crystal; theory; computed E_gap [eV]; experiment
ZnSc2S4 thiospinel; DD-r²SCANH with spin-orbit coupling; 1.85; band gap 2.07 eV (powder, diffuse reflectance)